First-principles data

- MgZrTe3 (space group P63/mmc, hexagonal): r2SCAN+rVV10 cell volume per atom 33.9 Å^3/atom
- I-42d ZnSnAs2(110) on P-4m2 AlInP2(100) [zincblende (110)]: r2SCAN+rVV10 work of separation (WoS) 1.87 J m⁻², smallest atom-to-atom distance between the two slabs 2.33 Å, interface dipole Δ -0.09 eV
- ZnSiP (space group Cm, monoclinic), at a temperature of 600 K: r2SCAN+rVV10 median phonon group velocity (heat-carrying modes, minimum-κ direction) 1.7 km s⁻¹, median heat-carrier lifetime in the least thermally conductive direction 2.7 ps
- BaMg5Zn2 (space group Immm, orthorhombic): DFT (r2SCAN) net magnetic moment μ 0.00 μB per atom
- CaAgI3(0 0 1) (space group C2/m, monoclinic): DFT (r2SCAN) surface energy per unit area 0.03 J m⁻²
- Ca3Al3SbSi2O14 (space group P321, trigonal), hole-type charge carriers: HSE06+SOC (remark: The holes are so heavy that they may hop rather than move in bands, which the calculation assumes) S at carrier concentration 1e+18 cm⁻³ and T = 600 K 835 μV/K, S at carrier concentration 1e+19 cm⁻³ and T = 600 K 637 μV/K, S at carrier concentration 1e+20 cm⁻³ and T = 600 K 439 μV/K, S at carrier concentration 1e+21 cm⁻³ and T = 600 K 242 μV/K
- CuSeO4·5H2O (space group P-1, triclinic): r2SCAN+U+rVV10 NN H–O separation 0.97 Å, NN Se–O separation 1.64 Å, NN Cu–O separation 1.92 Å
- lutetium oxybromide (LuOBr) (space group P4/nmm, tetragonal), at a temperature of 600 K: r2SCAN+rVV10 frequency at 50% cumulative lattice thermal conductivity for 100 nm grains 94 cm-1, frequency at 90% cumulative lattice thermal conductivity for 100 nm grains 495 cm-1
- ordered RhGe0.25Si0.75 (space group Pm, monoclinic): DFT (r2SCAN) DOS(EF) 0.32 per eV per atom
- CaMgGe (space group Pnma, orthorhombic), arsenic substituting for germanium, 1 out of 8: r2SCAN+SOC (remark: doubtful: it includes the strain energy of another functional's geometry) substitution energy E_sub -0.74 eV
- ordered Al2Sn0.5Ge0.5Te (space group I-4, tetragonal), -1.2% [110] uniaxial strain: MACE-MPA-0 (machine-learned potential) cell volume per atom 28.8 Å^3/atom
- CaYCuTe2Se (space group Cmcm, orthorhombic), hole-type charge carriers: HSE06+SOC S at carrier concentration 1e+18 cm⁻³ and T = 300 K 362 μV/K, S at carrier concentration 1e+19 cm⁻³ and T = 300 K 177 μV/K, S at carrier concentration 1e+20 cm⁻³ and T = 300 K 75 μV/K, S at carrier concentration 1e+21 cm⁻³ and T = 300 K 28 μV/K
- FeNiAl5 (space group Cmcm): DFT (r2SCAN) shear modulus μ 89 GPa, E-modulus 219 GPa
- Zr2TiMo4Se14 (space group P312, trigonal): r2SCAN+rVV10 net magnetic moment μ 0.00 μB per atom
- TaV2AuN (space group P4/mmm, tetragonal): DFT (r2SCAN) maximum ρλ over the transport axes 20.9 ×10⁻¹⁶ Ω m²
- Co3CrO8 (space group Cc, monoclinic): r2SCAN+U electron effective mass along a 1.8 m0, electron effective mass along b 3.7 m0
- Ba2LaNbO6 (space group C2/m): DFT (r2SCAN) cell volume per atom 16.2 Å^3/atom; vs expt.: volume 16.10 Å³/atom (diffraction)
- SrZrGeO5 (space group C2/c, monoclinic): hybrid DFT (HSE06) computed energy gap 5.52 eV
- Ho2FeC4 (space group Ibam): DFT (r2SCAN) Bader volume averaged over Ho sites 14.2 Å³, Bader volume averaged over Fe sites 11.2 Å³, Bader volume averaged over C sites 12.1 Å³
- Li2CaNpF8 (space group C2, monoclinic): r2SCAN+U electric field gradient (EFG) Vzz at calcium nuclei -0.97 ×10²¹ V/m², electric field gradient asymmetry η at the calcium nucleus 0.38, Ca NQCC (absolute value) 0.958 MHz, highest-frequency Ca NQR line 0.202 MHz
- Ru3Si/a-ZrO2: r2SCAN with HSE06 band edges (remark: a learned potential made the glass; doubtful) φBp 3.496 eV
- HfAl2Mn3 (space group P4/mmm, tetragonal): HISS computed energy gap 0.00 eV
- Sc/AlAs(001) interface: r2SCAN with HSE06 band edges (remark: this method failed a lab check: a barrier's change between two contacts on one III–V crystal; this method failed a lab check: a barrier's change between two nitrides or other such compounds on Si or Ge) φBn 0.44 eV, φBp 1.55 eV
- Ba4PdTi2O10 (space group Cmce, orthorhombic), at a temperature of 300 K: DFT (r2SCAN) lattice thermal conductivity along the a axis 2.2 W m-1 K-1, lattice thermal conductivity κl in the b direction 1.4 W m-1 K-1, κ_lat (c axis) 2.0 W m-1 K-1
- Rb2CaSe2O8 (space group R-3m), -2.25% biaxial strain in the (0001) plane, other dimensions held: hybrid DFT (HSE06) (remark: doubtful) orientationally averaged effective hole mass (harmonic average) 4.943 m0
- melt-quenched amorphous Zr0.69Hf0.24Al0.07OxNy (N/(N+O) = 0.5): r2SCAN+rVV10 (remark: a learned potential made the glass) harmonic phonon specific heat at 100 K 0.144 J/g·K, harmonic phonon specific heat at 150 K 0.223 J/g·K, harmonic phonon specific heat at 200 K 0.285 J/g·K, harmonic phonon specific heat at 250 K 0.332 J/g·K, harmonic phonon specific heat at 300 K 0.366 J/g·K, harmonic phonon specific heat at 400 K 0.410 J/g·K
- BaMg2FeH8 (space group P-3m1), (10-10) surface, 11.7 Å film: MS2 valence band maximum below the vacuum level 4.22 eV
- Ba3In8Ge3 (space group Immm, orthorhombic): DFT (r2SCAN) ħω_p 3.27 eV, rms electron group velocity at EF 5.41 ×10⁵ m/s, ρλ 26.5 ×10⁻¹⁶ Ω m², minimum plasma energy ħω_p 2.94 eV, largest principal value of ωp 3.72 eV, product of resistivity and electron mean free path along the most favourable axis 20.9 ×10⁻¹⁶ Ω m²
- NdBi2O4I (space group P4/mmm, tetragonal), nitrogen substituting for oxygen, growth conditions most conducive to defect formation: r2SCAN with HSE06 band edges defect formation energy ΔHD,q (q = +2, EF = EV) 1.61 eV, defect formation energy ΔHD,q (q = 0, EF = EV) 3.39 eV, defect formation energy ΔHD,q (q = -1, EF = EV) 4.38 eV
- Sr3AuAl3Ge2 (space group P-62m): DFT (r2SCAN) ħω_p 2.34 eV, rms electron group velocity at EF 5.35 ×10⁵ m/s, ρλ 49.3 ×10⁻¹⁶ Ω m², minimum plasma energy ħω_p 2.26 eV, largest principal value of ωp 2.50 eV, product of resistivity and electron mean free path along the most favourable axis 41.5 ×10⁻¹⁶ Ω m²
- BaYb2Mo4O16 (space group C2/c, monoclinic): DFT (r2SCAN) electron effective mass along a 50 m0
- SrLa2SnO6 (space group R3): DFT (r2SCAN) orientationally averaged effective hole mass (harmonic average) 1.637 m0